First-principles data

## CsCaHfF7 (#63)
HSE06 hybrid DFT results
calculated energy gap: 8.91 eV

## LiAlSe2 (I-42d), on the lattice of LiGaSe2
TM results
calculated energy gap: 3.10 eV
measured: unstrained LiAlSe2 (Pna21): band gap 3.6 eV (powder, optical band gap)